Computed values

Ca2Pd2Cd (No. 71) by DFT (PBEsol) → lowest zone-center optical phonon frequency (negative if imaginary) 72.93 cm-1, mean linear expansion coefficient α at 300 K 14.05 ppm/K, thermodynamic Grüneisen parameter γ_th at 300 K 1.500, C_P(T = 300 K) 124.30 J/(mol K), entropy (298.15 K) 201.55 J/(mol K)
Pb2SnS2Se (No. 164) by DFT (PBEsol) → lowest zone-center optical phonon frequency (negative if imaginary) 42.13 cm-1, mean linear expansion coefficient α at 300 K 22.22 ppm/K, CTE perpendicular to c at 300 K 25.03 ppm/K, CTE ∥ c at 300 K 16.59 ppm/K, thermodynamic Grüneisen parameter γ_th at 300 K 2.481, C_P(T = 300 K) 153.12 J/(mol K)
α-beryllia (BeO), at p = 12 GPa by DFT (PBEsol) → lowest zone-center optical phonon frequency (negative if imaginary) 324.4 cm-1, mean linear expansion coefficient α at 300 K 3.171 ppm/K, CTE perpendicular to c at 300 K 3.365 ppm/K, CTE ∥ c at 300 K 2.784 ppm/K, thermodynamic Grüneisen parameter γ_th at 300 K 0.808, C_P(T = 300 K) 24.24 J/(mol K); vs observed: BeO (P63mc) at ambient pressure: linear thermal expansion coefficient 5.5 10⁻⁶/K (polycrystal, 293 K), linear thermal expansion coefficient 8.5 10⁻⁶/K (in the basal plane, 301 to 1022 K), linear thermal expansion coefficient 6.3 10⁻⁶/K (along c, 301 to 525 K), Grüneisen parameter 1.19 (298 K), heat capacity 25.52 J/(mol K) (298 K)
GaAl2P2As (I-4m2) by DFT (PBEsol) → lowest zone-center optical phonon frequency (negative if imaginary) 90.62 cm-1, mean linear expansion coefficient α at 300 K 3.896 ppm/K, thermodynamic Grüneisen parameter γ_th at 300 K 0.558, C_P(T = 300 K) 129.42 J/(mol K), entropy (298.15 K) 150.84 J/(mol K)
chalcopyrite magnesium germanium phosphide (MgGeP2) by PET-OMAD-S (machine-learned potential) → lowest zone-center optical phonon frequency (negative if imaginary) 96.61 cm-1, mean linear expansion coefficient α at 300 K 3.995 ppm/K, thermodynamic Grüneisen parameter γ_th at 300 K 0.484, C_P(T = 300 K) 87.52 J/(mol K), entropy (298.15 K) 105.84 J/(mol K)
Ti2TaC2N (P-3m1) by DFT (PBEsol) → lowest zone-center optical phonon frequency (negative if imaginary) 153.2 cm-1, mean linear expansion coefficient α at 300 K 5.983 ppm/K, CTE perpendicular to c at 300 K 5.888 ppm/K, CTE ∥ c at 300 K 6.173 ppm/K, thermodynamic Grüneisen parameter γ_th at 300 K 1.796, C_P(T = 300 K) 110.04 J/(mol K)
TiB (Pnma) by DFT (PBEsol) → lowest zone-center optical phonon frequency (negative if imaginary) 254.7 cm-1, mean linear expansion coefficient α at 300 K 5.645 ppm/K, thermodynamic Grüneisen parameter γ_th at 300 K 1.292, C_P(T = 300 K) 36.02 J/(mol K), entropy (298.15 K) 27.46 J/(mol K); vs observed: linear thermal expansion coefficient 8.6 10⁻⁶/K, standard entropy 24.24 J/(mol K) (298 K)
PbFCl-type BaFBr by PET-OMAD-S (machine-learned potential) → lowest zone-center optical phonon frequency (negative if imaginary) 70.80 cm-1, mean linear expansion coefficient α at 300 K 25.18 ppm/K, thermodynamic Grüneisen parameter γ_th at 300 K 1.856, C_P(T = 300 K) 74.88 J/(mol K), entropy (298.15 K) 121.38 J/(mol K)